First-principles data

We ran GGA-PBEsol on Al$_2$Cu$_2$Si$_3$P$_7$ (space group No. 5) and found that its direction-averaged CLTE (PBEsol, full QHA, T = 300 K) is 4.0 ×10⁻⁶ K⁻¹ and its proportion of the expansion from γ > 0 modes offset by γ < 0 modes at 300 K in PBEsol is 28 %.
When lanthanum tantalate (space group No. 36) is calculated with PBEsol, fully quasi-harmonic, the direction-averaged CLTE (PBEsol, full QHA, T = 300 K) is 4.1 ×10⁻⁶ K⁻¹. When LaTaO4 (layered perovskite) is measured, the linear thermal expansion coefficient is 5.33 10⁻⁶/K (dilatometry).
We ran GGA-PBEsol on CaCu$_2$Si$_2$ (calcium copper silicide) (space group No. 139) and found that its direction-averaged CLTE (PBEsol, full QHA, T = 300 K) is 14.2 ×10⁻⁶ K⁻¹ and its proportion of the expansion from γ > 0 modes offset by γ < 0 modes at 300 K in PBEsol is 0.0 %.
We ran GGA-PBEsol on Y4MgRh6Ge6 (space group Im-3m) and found that its direction-averaged CLTE (PBEsol, full QHA, T = 300 K) is 10.8 ×10⁻⁶ K⁻¹ and its proportion of the expansion from γ > 0 modes offset by γ < 0 modes at 300 K in PBEsol is 0.0 %.
When the Zr-Al-Sn compound Zr$_5$AlSn$_3$ (space group No. 193) is calculated with GGA-PBEsol, the direction-averaged CLTE (PBEsol, full QHA, T = 300 K) is 9.1 ×10⁻⁶ K⁻¹ and the proportion of the expansion from γ > 0 modes offset by γ < 0 modes at 300 K in PBEsol is 0.0 %.
We ran GGA-PBEsol on LaRu$_2$Si$_2$ (lanthanum ruthenium silicide) (space group No. 139) and found that its direction-averaged CLTE (PBEsol, full QHA, T = 300 K) is 7.1 ×10⁻⁶ K⁻¹ and its proportion of the expansion from γ > 0 modes offset by γ < 0 modes at 300 K in PBEsol is 0.0 %.
We ran GGA-PBEsol on the Yb-Tl-Pb compound Yb$_2$TlPb$_2$ (space group No. 65) and found that its direction-averaged CLTE (PBEsol, full QHA, T = 300 K) is 26.2 ×10⁻⁶ K⁻¹, its proportion of the expansion from γ > 0 modes offset by γ < 0 modes at 300 K in PBEsol is 0.0 % and its 0 K bulk modulus × (average linear CTE at 300 K)² from PBEsol is 22.2 J/(m³ K²).
When LaBC5 (space group Amm2) is calculated with GGA-PBEsol, the direction-averaged CLTE (PBEsol, full QHA, T = 300 K) is 5.4 ×10⁻⁶ K⁻¹ and the proportion of the expansion from γ > 0 modes offset by γ < 0 modes at 300 K in PBEsol is 0.0 %.
When Sc$_3$SnB (scandium tin boride) (space group No. 221) is calculated with PBEsol, fully quasi-harmonic, the direction-averaged CLTE (PBEsol, full QHA, T = 300 K) is 9.4 ×10⁻⁶ K⁻¹.
We ran GGA-PBEsol on chromium diphosphide (space group No. 36) and found that its direction-averaged CLTE (PBEsol, full QHA, T = 300 K) is 6.9 ×10⁻⁶ K⁻¹ and its proportion of the expansion from γ > 0 modes offset by γ < 0 modes at 300 K in PBEsol is 0.0 %.
When Fe4AlB4 (space group Immm) is calculated with GGA-PBEsol, the direction-averaged CLTE (PBEsol, full QHA, T = 300 K) is 6.4 ×10⁻⁶ K⁻¹ and the PBEsol share of the thermal expansion from γ > 0 modes offset by γ < 0 modes at 300 K is 4 %.
We ran GGA-PBEsol on HoPd2Ge2 (space group P4/nmm, no. 129) and found that its direction-averaged CLTE (PBEsol, full QHA, T = 300 K) is 14.2 ×10⁻⁶ K⁻¹ and its PBEsol share of the thermal expansion from γ > 0 modes offset by γ < 0 modes at 300 K is 0.0 %.
We ran GGA-PBEsol on NaCl-type PaAs and found that its direction-averaged CLTE (PBEsol, full QHA, T = 300 K) is 6.4 ×10⁻⁶ K⁻¹ and its proportion of the expansion from γ > 0 modes offset by γ < 0 modes at 300 K in PBEsol is 5 %.
When SrAu4In2 (space group I4/mmm) is calculated with GGA-PBEsol, the direction-averaged CLTE (PBEsol, full QHA, T = 300 K) is 35.4 ×10⁻⁶ K⁻¹, the proportion of the expansion from γ > 0 modes offset by γ < 0 modes at 300 K in PBEsol is 0.0 % and the mismatch between the PBEsol mean linear thermal expansion coefficient at 300 K and 21 × 10⁻⁶ K⁻¹ is 3.6 ×10⁻⁶ K⁻¹.
We ran GGA-PBEsol on the Ba-Pb-Bi compound Ba$_2$PbBi$_2$ (space group No. 71) and found that its direction-averaged CLTE (PBEsol, full QHA, T = 300 K) is 18.8 ×10⁻⁶ K⁻¹ and its proportion of the expansion from γ > 0 modes offset by γ < 0 modes at 300 K in PBEsol is 1 %.
When Fe4ZnB4 (space group Immm) is calculated with GGA-PBEsol, the direction-averaged CLTE (PBEsol, full QHA, T = 300 K) is 8.8 ×10⁻⁶ K⁻¹ and the PBEsol share of the thermal expansion from γ > 0 modes offset by γ < 0 modes at 300 K is 0.0 %.
We ran GGA-PBEsol on the Na-Mg-Tl-Pb compound NaMg$_4$Tl$_4$Pb (space group No. 83) and found that its direction-averaged CLTE (PBEsol, full QHA, T = 300 K) is 35.3 ×10⁻⁶ K⁻¹, its proportion of the expansion from γ > 0 modes offset by γ < 0 modes at 300 K in PBEsol is 0.0 % and its (∂T/∂P)_S at 300 K from PBEsol is 15.4 K/GPa.
We ran PBEsol, fully quasi-harmonic on α-lithium gallate (space group No. 166) and found that its direction-averaged CLTE (PBEsol, full QHA, T = 300 K) is 17.3 ×10⁻⁶ K⁻¹. Experiment gives LiGaO2 (Pna21) a linear thermal expansion coefficient of 10.1 10⁻⁶/K (along a, 293 to 1423 K, high-temperature X-ray powder diffraction).
We ran PBEsol, fully quasi-harmonic on LiHf$_2$TiN$_4$ (lithium hafnium titanium nitride) (space group No. 119) and found that its direction-averaged CLTE (PBEsol, full QHA, T = 300 K) is 9.6 ×10⁻⁶ K⁻¹.
When YbAg4 (space group I4/m) is calculated with GGA-PBEsol, the direction-averaged CLTE (PBEsol, full QHA, T = 300 K) is 25.0 ×10⁻⁶ K⁻¹ and the proportion of the expansion from γ > 0 modes offset by γ < 0 modes at 300 K in PBEsol is 0.0 %.